According to r2SCAN meta-GGA, ZnVNbTi (space group P4mm) has a mean atoms-in-molecules (AIM) basin volume for Ti of 12.1 Å³, a mean atoms-in-molecules (AIM) basin volume for Nb of 18.3 Å³, a mean atoms-in-molecules (AIM) basin volume for V of 14.6 Å³ and a mean atoms-in-molecules (AIM) basin volume for Zn of 17.7 Å³.
According to r2SCAN meta-GGA, Hf2ZrTiO8 (space group Cmm2) has a softest optical mode frequency at q = 0 (negative if unstable) of 76.85 1/cm, an average high-frequency dielectric constant of 5.024 and a long-wavelength index of refraction (isotropic average) of 2.241.
According to r2SCAN+rVV10, SnBa₂AsP (space group P2₁/m) has a hole effective mass at 23° from [101] of 0.52 m₀, a b-axis hole mass mh,b of 1.2 m₀ and a hole effective mass at 17° from [10−1] of 1.9 m₀.
According to r2SCAN meta-GGA, Gd7LuO12 (space group I212121) has an average QTAIM charge of Gd of 2.12 e, an average QTAIM charge of Lu of 2.18 e and an average QTAIM charge of O of -1.42 e.
According to r2SCAN+rVV10, U₂CdRb₂Se₆ (space group C2/m) has a shortest U–Se bond length of 2.83 angstrom, a shortest Cd–Se bond length of 2.88 angstrom and a shortest Rb–Se bond length of 3.41 angstrom.
At the r2SCAN meta-GGA level, NbLuB₄ (space group P6/mmm) shows a formation energy of -0.87 eV atom⁻¹.
At the r2SCAN meta-GGA level, TaSnS₂ (space group P6₃/mmc) shows a formation energy of -0.94 eV atom⁻¹.
According to DFT (PBEsol), ZnCuLa₂ (space group Pmm2) has a density of 7.314 g/cm3, an average nearest-neighbour interatomic distance of 2.985 angstrom, a cell length a of 3.620 angstrom, a unit-cell parameter b of 4.754 angstrom, a lattice parameter c of 5.366 angstrom and a mean distance between the zinc site and the 12 closest atoms of 3.195 angstrom.
At the r2SCAN meta-GGA level, Nb₂P (space group Pmma) shows an electron occupation of the 4d subshell per niobium atom of 4.3, a band center ε_4d − EF of occupied Nb states of -2.86 eV, an electron occupation of the 3p subshell per phosphorus atom of 3.5 and a band center ε_3p − EF of occupied P states of -5.03 eV.
At the r2SCAN meta-GGA level, silver arsenate (space group P-43n) (+1% (001) biaxial strain) shows a cell volume per atom of 14.6 Å^3/atom. Experiment gives unstrained Ag3AsO4 (P-43n) a volume of 14.31 Å³/atom (diffraction).
At the r2SCAN+rVV10 level, Sn₄PdSe₃ (space group Pm) shows a real part of the dielectric function at 633 nm of 7.1 and an imaginary part of the dielectric function at 633 nm of 28.
At the AM05 level, MoPtO4 (space group I41md) (on the lattice of MnPtO4) shows a mean density of states in a window of roughly ±0.4 eV centred on EF of 0.537 states/eV per atom.